With r2SCAN+rVV10, we obtain for rhombohedral ordered Sn0.5Ge0.5Sb (R-3m, No. 166) a ρλ figure of merit along the worst transport axis of 8.43 ×10⁻¹⁶ Ω m². Calculations on the (101) face of tetragonal TaAu intermetallic (P4/mmm, No. 123) with RPBE yield an Ead of O using RPBE of -1.94 eV. Calculations on tetragonal Au2ZrGa intermetallic (I4/mmm, No. 139) with r2SCAN yield a reflectance at a wavelength of 450 nm of 55 %, a reflectance at a wavelength of 550 nm of 59 %, a reflectance at a wavelength of 633 nm of 60 % and a reflectance at a wavelength of 650 nm of 60 %. With r2SCAN+U, we obtain for orthorhombic FeInO3 (iron indium oxide) (Pnma, No. 62) a formation enthalpy of -1.76 eV per atom. When TiTe2 (P-3m1) is measured, the resistivity is 439 μΩ cm (single crystal, 295 K). Calculations on rhombohedral titanium ditelluride (TiTe2) (R-3m, No. 166) with PBEsol + spin-orbit coupling yield a ρ (I ∥ a) at 300 K of 42 μΩ cm and a c-axis resistivity at 300 K of 320 μΩ cm. With r2SCAN, we obtain for Zr3PdPt2ZnGa2 (Amm2) an unscreened free-carrier plasma energy ħω_p of 3.28 eV, a lowest unscreened intraband plasma energy over electric-field directions of 1.07 eV, a lowest volume plasmon energy Ep of 15.14 eV, a solar-weighted absorptance of an optically thick sample of 45 %, a daylight transmittance of a 10 nm film of 17 % and a width of the photon-energy range with hyperbolic dispersion of 0.53 eV. With r2SCAN, we obtain for rhombohedral Ag6SeO6 (R-3, No. 148) a lattice parameter a of 9.758 angstrom, a lattice parameter c of 6.480 angstrom, a density of 7.666 g cm⁻³, an average distance from each atom to its closest neighbor of 1.994 angstrom, a minimum first-shell coordination distance d_min of O of 1.839 angstrom and a longest O bond length in the first coordination shell of 1.839 angstrom. Calculations on hexagonal ZrNb2B6 (zirconium niobium boride) (P6/mmm, No. 191) with r2SCAN yield a real part ε1 of the complex permittivity for 633 nm light of -10 and an ε″(633 nm) of 14. With r2SCAN, we obtain for orthorhombic Hf3NbC4 (hafnium niobium carbide) (Cmmm, No. 65) a formation enthalpy of -1.00 eV per atom. Calculations on orthorhombic Sc2Ni5RhB4 (scandium nickel rhodium boride) (Cmmm, No. 65) with optB88-vdW yield an atomic volume of 10.9 Å³ per atom. With r2SCAN+rVV10 with HSE06 band edges, we obtain for AgCu2PS4(010) grown on barium hydride (100) a valence band offset of AgCu2PS4 with respect to BaH2 of 0.74 eV. Calculations on orthorhombic Sr3Au4Sb4 (strontium gold antimonide) (Immm, No. 71) with r2SCAN+rVV10 yield an Au 5d electron count per atom (filled states) of 9.7, a centre of gravity of the occupied Au 5d states with respect to the Fermi energy of -4.82 eV, a Sb 5s electron count per atom (filled states) of 1.8, a centre of gravity of the occupied Sb 5s states with respect to the Fermi energy of -9.39 eV, a Sb 5p electron count per atom (filled states) of 4.0 and a centre of gravity of the occupied Sb 5p states with respect to the Fermi energy of -3.09 eV. Calculations on Ba3SnO(110) deposited on dicopper tin trisulfide (010) with r2SCAN+rVV10 (remark: this method failed a lab check: work of separation) yield a work of separation per unit area of 1.59 J m-2. Calculations on SnGe4Se5 (C2/m) with r2SCAN yield a minimum Ge–Se interatomic distance of 2.70 angstrom and a minimum Sn–Se interatomic distance of 2.94 angstrom. Calculations on trigonal Sn2C13Si (P3m1, No. 156) with r2SCAN yield a formation enthalpy of 0.91 eV per atom. Calculations on orthorhombic CaPd6Ag5 intermetallic (Immm, No. 71) with r2SCAN yield a DOS(EF) of 0.36 per eV per atom. With r2SCAN, we obtain for the (011) face of orthorhombic Co4Ir5 intermetallic (Immm, No. 71) (outermost layer CoIr2, subsurface Co2Ir) a half the trace of the surface stress tensor (tensile positive) of 3.2 N/m. With r2SCAN shifted to the HSE06 gap, we obtain for hexagonal Y3WO6(BO3) (P63, No. 173) a direct absorption onset at α = 1 μm⁻¹ of 5.13 eV, a calculated energy difference ΔE (absorption onset minus band gap) of 0.23 eV, a direct absorption onset at α = 10 μm⁻¹ of 5.48 eV, an α_direct at λ = 589 nm of 0.00 per μm and a limiting efficiency of a 0.5-micrometre-thick solar cell based on the direct absorption spectrum of 0.0 %. Calculations on monoclinic TlTcBr6 (thallium technetium bromide) (C2/m, No. 12) with r2SCAN+rVV10 yield a hole effective mass mh* at 3° to the [101] axis of 0.21 m₀, a hole effective mass mh* at 2° to the [10−1] axis of 0.83 m₀ and a mh* (∥ b) of 12 m₀. With r2SCAN, we obtain for triclinic YPdF5 (yttrium palladium fluoride) (P-1, No. 2) an atomic volume of 16.4 Å³ per atom. In the lab, La3CuGeSe7 (P63) shows a volume of 25.46 Å³/atom (diffraction). Calculations on hexagonal La3CuGeSe7 (P63, No. 173) with r2SCAN+rVV10 yield an atomic volume of 25.5 Å³ per atom. With PBEsol, we obtain for monoclinic K2ScSbTe3S (Pm, No. 6) (-2.4% axial strain in the [001] direction) a softest optical mode frequency at q = 0 (negative if unstable) of 44.79 cm-1, a ⟨ε∞⟩ of 9.811 and a zero-frequency electronic refractive index (directional average) of 3.132. With r2SCAN, we obtain for YRuRhGe2 (I-4m2) a C11 of 247 GPa, a C12 of 113 GPa, a C13 of 94.0 GPa, a C33 of 235 GPa, a C44 of 69.8 GPa and a C66 of 104 GPa. With r2SCAN+rVV10 with HSE06 band edges, we obtain for P43212 Y2Ge2O7(100) on I41/amd HfSiO4(100) a valence band offset of Y2Ge2O7 with respect to HfSiO4 of -0.312 eV and a conduction band offset of Y2Ge2O7 with respect to HfSiO4 of -1.77 eV. Calculations on Mg2Rh4AlSi (P4/mmm) with HSE06 yield an average DOS within approximately ±0.4 eV of the Fermi level of 0.136 states/eV per atom. Calculations on tetragonal ScTiCu4ZnAl (P4/mmm, No. 123) with r2SCAN yield an average interband dielectric loss factor ε″ over the 800–2500 nm band of 31. With r2SCAN+rVV10, we obtain for SnSe (Pnma) a calculated single-layer band gap of 1.41 eV, a calculated minimum direct band gap of the monolayer of 1.56 eV and a calculated energy gap of an isolated layer including spin–orbit effects of 1.33 eV. Calculations on orthorhombic Ti2ZnSb3 (titanium zinc antimonide) (Fmm2, No. 42) with r2SCAN yield a shear modulus of 26 GPa and an elastic modulus of 70 GPa. With r2SCAN+rVV10, we obtain for monoclinic La4Sb2AsTe (P2/m, No. 10) a centre of gravity of the occupied Te 5s states with respect to the Fermi energy of -12.00 eV, a Te 5p electron count per atom (filled states) of 4.4 and a centre of gravity of the occupied Te 5p states with respect to the Fermi energy of -3.79 eV. Calculations on TaNbGe (Fmmm) with r2SCAN yield a formation enthalpy of -0.38 eV per atom. Calculations on tetragonal Ni5Ir intermetallic (P4/mmm, No. 123) with MACE-MPA-0 (machine-learned potential) (remark: without LO-TO splitting) yield a highest-frequency Γ mode without LO–TO splitting of 256 cm-1. Calculations on rhombohedral ordered MgGa1.5Al0.5O4 (R3m, No. 160) ((0001) in-plane biaxial strain of -2.25%) with PET-OMAD-S (machine-learned potential) yield an isotropic average of the lattice thermal conductivity tensor at 300 K of 19.76 W m-1 K-1, a lattice thermal conductivity perpendicular to the c axis at 300 K of 18.80 W m-1 K-1, a κL along the c axis at 300 K of 21.69 W m-1 K-1 and an average κL at 300 K (isotopically pure) of 20.05 W m-1 K-1.